Calculated properties

Crystal & Space group & Case & Theory & Remark & Result & experimental value \\
\hline
intermetallic Zn2Pt5Cu & I4/mmm & - & rVV10 & - & formation energy -0.32 eV/atom & - \\
CuLa3SiSe7 & P63 & - & r2SCAN+rVV10 shifted to the HSE06 gap & - & calculated onset above band gap 0.51 eV; onset of direct absorption at 10 per μm 3.12 eV; direct absorption at 589 nm 0.00 per μm; efficiency of an ideal solar cell 0.5 μm thick by direct absorption 7.4 % & - \\
lanthanum nickel gallium silicide (LaNi2GaSi) & P4/nmm & - & r2SCAN & - & permittivity at 633 nm (ε1) -3.5; permittivity at 633 nm (ε2) 14 & - \\
chromium monoboride (111)/gallium phosphide (110) junction & - & - & r2SCAN+rVV10 & - & shortest distance across 1.88 Å; interface dipole 0.74 eV & - \\
Cd3HgZn2Te6 & P3m1 & - & PBEsol & - & calculated smallest direct gap 0.249 eV & - \\
La2ZrCo9 & R-3m & - & r2SCAN + SOC & - & magnetic anisotropy constant 1.41 MJ/m³; magnetic anisotropy energy 0.17 meV per magnetic atom; magnetic anisotropy field 4.7 T; magnetic hardness parameter 1.77; bound on the energy product 113 kJ/m³; spin magnetisation 0.75 T & - \\
c-trihafnium tetranitride & - & - & PET-MAD-S 1.6 (machine-learned potential) & - & volume 10.8 Å³/atom & volume 10.75 Å³/atom (diffraction) \\
Y6Ir5Zn & Immm & - & r2SCAN & - & states at the Fermi level per eV per atom of its element (Y 4d) 0.34; states at the Fermi level per eV per atom of its element (Ir 5d) 0.41; states at the Fermi level per eV per atom of its element (Zn 3d) 0.011 & - \\
table salt & R3m & - & PBEsol+D3 & - & hole mass (harmonic mean over directions) 2.165 m_e & - \\
RbHg(OCN)3 & Pnma & - & r2SCAN & - & mean Bader basin volume (Rb) 26.1 Å³; mean Bader basin volume (Hg) 21.3 Å³; mean Bader basin volume (C) 6.7 Å³; mean Bader basin volume (O) 20.5 Å³; mean Bader basin volume (N) 18.7 Å³ & - \\
LaSrAsTe & R3m & - & r2SCAN+rVV10 & - & rms displacement at 298 K (Te, c) 0.092 Å; rms displacement at 298 K (Te, perpendicular to c) 0.097 Å & - \\
NaCHN4·H2O & Pmma & - & r2SCAN+rVV10 & - & mean Bader charge (Na) 0.88 e; mean Bader charge (C) 1.02 e; mean Bader charge (O) -1.30 e; mean Bader charge (N) -0.50 e; mean Bader charge (H) 0.46 e & - \\
ScCuTeO6 & P42nm & - & r2SCAN & - & volume 11.1 Å³/atom & - \\
SrGaTaO5 & C2/c & at 300 K & r2SCAN & - & lattice thermal conductivity (a) 4.3 W/(m K); lattice thermal conductivity (b) 3.0 W/(m K); lattice thermal conductivity (c) 4.2 W/(m K) & - \\
rubidium gold fluoride (Rb2AuF4) & P4/mmm & - & r2SCAN & - & mean Bader charge (Rb) 0.91 e; mean Bader charge (Au) 1.02 e; mean Bader charge (F) -0.71 e & - \\
intermetallic BaAuGa3 & I4mm & - & r2SCAN & metallic, and in good metals electrons carry most of the heat & electronic thermal conductivity by Wiedemann Franz at 300 K 32 W/(m K); bulk over shear modulus 1.97; longitudinal sound speed 3.62 km/s; transverse sound speed 1.99 km/s; mean sound speed 2.22 km/s; Debye temperature 234 K; minimum lattice thermal conductivity 0.53 W/(m K) & - \\
Sr2GeSe4 & Ama2 & - & r2SCAN+rVV10 and r2SCAN & - & electron Frohlich coupling 1.64; electron polaron binding 33 meV; electron polaron mass 0.60 m_e; mean longitudinal polar phonon 20 meV & - \\
niobium molybdenum telluride (NbMo2Te6) & P-6m2 & - & vdW-DF3-opt1 & - & density of states within about 0.2 eV of the Fermi level 0.398 states/eV per atom & - \\
Mg2ZnWN4 & I-42m & - & HSE06 & - & electronic permittivity 4.97; refractive index 2.23; birefringence 0.166; reflectance below the gap 0.145; electronic polarisability 13.7 Å³ per formula unit & - \\
BiCu3S4 & I-42m & neutral Cu vacancy, site 2b at 0 0 0.5, Cu-rich & r2SCAN & - & formation energy 0.86 eV & - \\
m-zirconium oxide & - & complex formed by oxygen-site carbon and zirconium-site niobium & r2SCAN & - & lowest energy found relative to the nearest pair (charge -1, 4.63 Å apart) 1.01 eV; lowest energy found relative to the nearest pair (charge -1, 4.94 Å apart) 1.03 eV & - \\
PbFeCaSrO6 & F-43m & - & LAK & - & calculated band gap 0.00 eV & - \\
gold trichloride & P21/c & - & HSE06+D3(BJ) & - & mean electron effective mass 1.83 m_e & - \\
cryolite-type sodium hexafluoroscandate & - & fluorine-site sulfur, reduced coordinates (0.25, 0.71, 0.42), position 4e & r2SCAN with HSE06 band edges & further charges may be stable & emission width at 300 K (hole capture at charge -1) 0.78 eV & - \\
Pd3AuBi6Sb2 & R-3 & - & r2SCAN+rVV10 & - & interband ε2 (0.5 eV) 78; interband ε2 (0.75 eV) 60; interband ε2 (1 eV) 66; interband ε2 (1.25 eV) 48; interband ε2 (1.5 eV) 38; interband ε2 (2 eV) 31 & - \\
intermetallic HfTi2Ir2In3 & Amm2 & - & r2SCAN & - & electrons per atom (filled shells, Hf 5d) 3.1; band centre from the Fermi level (filled shells, Hf 5d) -3.12 eV; electrons per atom (filled shells, Ti 3d) 2.8; band centre from the Fermi level (filled shells, Ti 3d) -2.32 eV; electrons per atom (filled shells, Ir 5d) 7.9; band centre from the Fermi level (filled shells, Ir 5d) -3.50 eV & - \\
AuTi4N2S & P-6m2 & - & r2SCAN & - & states at Fermi level with spin-orbit coupling 0.70 per eV per atom & - \\
SrFeN & P4/nmm & - & PBEsol & without LO-TO splitting & highest zone-center phonon frequency 734 cm-1 & - \\
amorphous zirconium hafnium oxide (Hf/(Zr+Hf) = 0.42) & - & - & r2SCAN+rVV10 & a learned potential made the glass & electronic dielectric constant 4.66; static dielectric constant 24.8 & - \\
herbertsmithite (Cu3ZnO6H6Cl2) & - & - & HSE06 & - & electronic permittivity 3.22; refractive index 1.79; birefringence 0.023; reflectance below the gap 0.081; electronic polarisability 19.2 Å³ per formula unit & - \\
silver scandium gallium sulfide (Ag2ScGaS4) & I-4 & - & r2SCAN & - & rms displacement along one axis at 298 K (Ag) 0.192 Å; rms displacement along one axis at 298 K (Sc) 0.123 Å; rms displacement along one axis at 298 K (Ga) 0.122 Å; rms displacement along one axis at 298 K (S) 0.134 Å & - \\
PdAcSbH & P3m1 & - & r2SCAN & - & mean Bader basin volume (Ac) 25.0 Å³; mean Bader basin volume (Pd) 21.6 Å³; mean Bader basin volume (Sb) 30.9 Å³; mean Bader basin volume (H) 6.8 Å³ & - \\